Formula  Symmetry  Functional  Result  lab value
DyPtGa  Pnma  r2SCAN meta-GGA  Eliashberg coupling constant λ 0.53; Σλ_ν/λ for the three lowest phonon branches (ν = 1–3) 29 %; SC transition temperature with 4f magnetism ignored 0.88 K; SC transition temperature including gap anisotropy in the absence of 4f moments 0.90 K; Tc (McMillan, no 4f moments) 1.0 K; superconducting transition temperature from the Allen–Dynes equation without 4f moments 1.0 K  -
Ir5Sn7  I4mm  PBEsol + spin-orbit coupling  Eliashberg coupling constant λ 0.52; Σλ_ν/λ for the three lowest phonon branches (ν = 1–3) 24 %; superconducting critical temperature Tc 1.0 K; anisotropic superconducting transition temperature 1.3 K; superconducting transition temperature from the McMillan formula 1.2 K; Tc (Allen-Dynes) 1.2 K  -
La3V2N6  I4/mmm  r2SCAN meta-GGA  Eliashberg coupling constant λ 0.51; Σλ_ν/λ for the three lowest phonon branches (ν = 1–3) 10 %; superconducting critical temperature Tc 2.2 K; anisotropic superconducting transition temperature 2.8 K; superconducting transition temperature from the McMillan formula 2.7 K; Tc (Allen-Dynes) 2.7 K  -
L12 LaSn3  Pm-3m  PBEsol + spin-orbit coupling  Eliashberg coupling constant λ 0.78; Σλ_ν/λ for the three lowest phonon branches (ν = 1–3) 36 %; superconducting critical temperature Tc 3.5 K; anisotropic superconducting transition temperature 3.8 K; superconducting transition temperature from the McMillan formula 3.7 K; Tc (Allen-Dynes) 3.9 K  electron–phonon coupling constant = 0.8 (by McMillan's formula, experimental value quoted from Toxen et al.), superconducting temperature = 6.02 K (L1_2)
SrPdSi  P213  r2SCAN meta-GGA  Eliashberg coupling constant λ 0.17; Σλ_ν/λ for the three lowest phonon branches (ν = 1–3) 16 %; superconducting critical temperature Tc 0.00 K; anisotropic superconducting transition temperature 0.00 K; phonon-enhanced Sommerfeld coefficient 1.6 mJ/(K² mol of formula units); N(EF) for both spins 0.20 per eV per atom  -
Li3Pb  Fm-3m  PBEsol + spin-orbit coupling  Eliashberg coupling constant λ 0.47; Σλ_ν/λ for the three lowest phonon branches (ν = 1–3) 57 %; superconducting critical temperature Tc 0.51 K; anisotropic superconducting transition temperature 0.56 K; superconducting transition temperature from the McMillan formula 0.72 K; Tc (Allen-Dynes) 0.73 K  -
MgAg4Zn4  I4/mmm  r2SCAN meta-GGA  Eliashberg coupling constant λ 0.38; Σλ_ν/λ for the three lowest phonon branches (ν = 1–3) 27 %; superconducting critical temperature Tc 0.12 K; anisotropic superconducting transition temperature 0.15 K; superconducting transition temperature from the McMillan formula 0.14 K; Tc (Allen-Dynes) 0.14 K  -
SnNbS2  P63/mmc  r2SCAN meta-GGA  Eliashberg coupling constant λ 0.55; Σλ_ν/λ for the three lowest phonon branches (ν = 1–3) 39 %; superconducting critical temperature Tc 1.2 K; anisotropic superconducting transition temperature 2.4 K; superconducting transition temperature from the McMillan formula 1.4 K; Tc (Allen-Dynes) 1.4 K  -
Zr4N5  C2/m  r2SCAN meta-GGA  Eliashberg coupling constant λ 0.67; Σλ_ν/λ for the three lowest phonon branches (ν = 1–3) 18 %; superconducting critical temperature Tc 8.0 K; anisotropic superconducting transition temperature 9.4 K; superconducting transition temperature from the McMillan formula 9.1 K; Tc (Allen-Dynes) 9.4 K  -